{"formula": "InThMo2N5", "sg": "P3", "xc": "r²SCAN+rVV10", "mean atomic volume [Å3/atom]": 12.6}
{"formula": "In2O", "sg": "R-3m", "xc": "r²SCAN+D3(BJ)", "mean atomic volume [Å3/atom]": 19.8}
{"formula": "Ba2SrP2O8", "sg": "R-3m, No. 166", "xc": "r2SCAN", "mean atomic volume [Å3/atom]": 14.2}
{"formula": "Sc4MgLi2Ge2Si6O24", "sg": "P-1, No. 2", "xc": "r2SCAN", "mean atomic volume [Å3/atom]": 12.0}
{"formula": "cerium thorium oxide (CeThO4)", "sg": "P-3m1, No. 164", "xc": "r²SCAN+rVV10", "mean atomic volume [Å3/atom]": 13.9}
{"formula": "VPt", "sg": "P4/mmm", "case": "-1% uniaxial strain along [001]", "measured": "unstrained VPt (P4/mmm): volume = 14.08 Å³/atom (diffraction)", "xc": "r2SCAN", "mean atomic volume [Å3/atom]": 13.9}
{"formula": "calcium ferrite-type CaAl2O4", "sg": "Pnma, No. 62", "case": "(001) in-plane biaxial strain of -1.5%", "measured": "unstrained CaAl2O4 (P21/c): volume = 12.76 Å³/atom (diffraction)", "xc": "PBEsol", "mean atomic volume [Å3/atom]": 9.2}
{"formula": "ScAgS2", "sg": "P3m1", "xc": "HSE06", "mean atomic volume [Å3/atom]": 21.0}
{"formula": "PdSi3", "sg": "P31m", "xc": "r2SCAN", "mean atomic volume [Å3/atom]": 17.6}
{"formula": "iron cobalt silicide (FeCoSi)", "sg": "Pnma, No. 62", "xc": "r2SCAN", "mean atomic volume [Å3/atom]": 11.0}
{"formula": "Y-Pt-In compound Y4PtIn3", "sg": "P4/mmm, No. 123", "xc": "r2SCAN", "mean atomic volume [Å3/atom]": 25.2}
{"formula": "magnesium zirconium nitride (MgZr3N4)", "sg": "P6_3/mmc, No. 194", "xc": "PBEsol", "mean atomic volume [Å3/atom]": 11.5}